Formula, Space group, Case, Functional, Remark, Result, observed
Th3In, Pm-3m, -, "r2SCAN, for the best-conducting or the mean polarisation", -, energy ħω_pl of the lowest plasma resonance (highest-conductivity or mean polarisation) 12.17 eV, -
CdBi2, I4122, -, r2SCAN+rVV10, -, mean atomic volume 34 Å³/atom, -
NaC2O3N2H3, P21/m, -, HSE06 hybrid DFT, -, theoretical band gap 3.1 eV, -
Cu5Ga, C2/m, -, r2SCAN meta-GGA, -, electric field gradient (EFG) Vzz at gallium nuclei 0.57 ×10²¹ V/m²; EFG asymmetry parameter η at the Ga site 0.50; magnitude of the Ga quadrupole coupling constant 2.36 MHz; highest NQR transition frequency for Ga 1.23 MHz, -
La3CF5, C2/c, -, r2SCAN meta-GGA, -, average atomic basin volume of lanthanum from Bader analysis 20.0 Å3; average atomic basin volume of carbon from Bader analysis 21.2 Å3; average atomic basin volume of fluorine from Bader analysis 14.6 Å3, -
Sr2Ga2SiO7, P21, at 600 K, r2SCAN meta-GGA, -, phonon thermal conductivity in the a direction inside one 100 nm grain 1.1 W/(m·K); lattice contribution to the thermal conductivity along b within one grain of size 100 nm 1.4 W/(m·K); lattice thermal conductivity along the c axis within a single 100 nm grain 1.3 W/(m·K), -
K2AgMnBr6, P21/c, -, r2SCAN+U+rVV10, -, number of electrons in occupied 3p states per K atom 6.0; K 3p-band center vs. EF (occupied states) -12.54 eV; number of electrons in occupied 4d states per Ag atom 9.7; Ag 4d-band center vs. EF (occupied states) -3.14 eV; number of electrons in occupied 3d states per Mn atom 5.2; Mn 3d-band center vs. EF (occupied states) -3.87 eV, -
LuCuSe2, C2/m, -, DD-r2SCANH with spin-orbit coupling, -, theoretical band gap 2.1 eV, -
ErZrRuIr, F-43m, (111) face, r2SCAN meta-GGA, -, γ_surf 2.1 J/m², -
Ni2HfAl, P63/mmc, -, r2SCAN meta-GGA, "metallic, and in good metals electrons carry most of the heat", K/G 2.26; compressional wave velocity 5.34 km/s; transverse sound velocity 2.82 km/s; average sound velocity 3.15 km/s; Debye temp. 387 K; minimum lattice thermal conductivity 1.0 W/(m·K), "Ni2HfAl (Heusler, Fm-3m): Debye temperature 287 K"
hcp Fe, P63/mmc, +3% strain applied along the [1-100] axis, r2SCAN+rVV10, -, mean atomic volume 10 Å³/atom, "unstrained Fe (Im-3m): volume 11.64 Å³/atom (10 K, diffraction)"
chalcopyrite-type ZnGeP2, -, "point defect Rh_Zn, 25% Rh substitution", HSE06 hybrid DFT, doubtful: the cell isn't fully relaxed, theoretical width of the largest electronic gap close to EF 0.510 eV; theoretical occupied-unoccupied gap 0.000 eV, "undoped ZnGeP2 (chalcopyrite, I-42d): band gap 2.2 eV (0 K, direct)"
GdYV2O8, I-4m2, -, r2SCAN meta-GGA, -, energy above the hull (EAH) 1 meV/atom; crystal binding energy relative to isolated atoms 6.62 eV/atom; ρ 4.87 g/cm^3, -
Sr2IrRhIn4, Amm2, -, vdW-DF2, doubtful: it relaxed to a cell whose proportions differ from the given one's by over 8%, D(E) averaged from about 0.2 eV below to about 0.2 eV above EF 0.513 states/eV per atom, -
HfZrO4, Pc, "Al_Hf–Ga_Hf center, ordered alloy", PBE0, some electrons of Al_Hf–Ga_Hf(-4) may be the host's own; Al_Hf–Ga_Hf(-4) may not be converged, ε(−4/−2) − Ev 5.63 eV, -
Ni2Pt8Au, C2/m, -, r2SCAN+SOC, -, magnetic anisotropy constant K 1.58 MJ/m³; magnetocrystalline energy 0.80 meV per magnetic atom; anisotropy field Ba 14 T; magnetic hardness parameter κ 4.92; theoretical maximum energy product 16 kJ/m³; spin contribution to the magnetization 0.29 T, -
V2GaC, R-3m, -, r2SCAN meta-GGA, -, mean atomic volume 12 Å³/atom, -
Ra2CoF6, I4/mmm, -, r2SCAN+U, -, nearest-neighbour Co–F distance 1.96 Å; nearest-neighbour Ra–F distance 2.68 Å, -
ZnNiP2S6, Cc, (20-3) surface, r2SCAN+rVV10, -, γ_surf 0.4 J/m², -
ZrTiN, C2/m, -, r2SCAN meta-GGA, -, elastic stiffness C11 255 GPa; elastic stiffness C12 115 GPa; elastic stiffness C13 122 GPa; elastic stiffness C22 354 GPa; elastic stiffness C23 41.7 GPa; elastic stiffness C33 323 GPa, -
ErSCl, Pmmn, -, HSE06 hybrid DFT, -, ε∞ 4.05; refractive index (RI) 2.01; birefringence Δn 0.298; R (below Eg) 0.113; electronic part of the polarisability (αel) 9.29 Å³ per formula unit, -
Ba2BiO4, P1, -, r2SCAN+SOC, "The undoped crystal's own electrons and holes change the coefficient by 10 μV/K or more up to 10¹⁹ per cm³ at 300 K, up to 10²⁰ at 600 K and up to 10²⁰ at 900 K, and the second set's often at heavier doping and lower temperature too. Those values, of which some even have their sign reversed, hang on the gap, and on giving electrons and holes the same relaxation time. r2SCAN usually makes a gap too narrow. HSE06 gives these bands a gap of 0.59 eV", smallest eigenvalue of the σ/τ tensor at zero doping and 300 K 0.00046 ×10¹⁸ per Ω m s; smallest eigenvalue of the σ/τ tensor at zero doping and 600 K 0.0051 ×10¹⁸ per Ω m s; smallest eigenvalue of the σ/τ tensor at zero doping and 900 K 0.013 ×10¹⁸ per Ω m s, -
Ag2Sb3S6, C2/m, -, r2SCAN meta-GGA, -, theoretical band gap 0.0 eV, -
CdZn4S5, P3m1, electrons, r2SCAN+SOC, -, thermopower at 900 K for a doping level of 1e+18 cm⁻³ -432 uV/K; thermopower at 900 K for a doping level of 1e+19 cm⁻³ -237 uV/K; thermopower at 900 K for a doping level of 1e+20 cm⁻³ -72 uV/K, -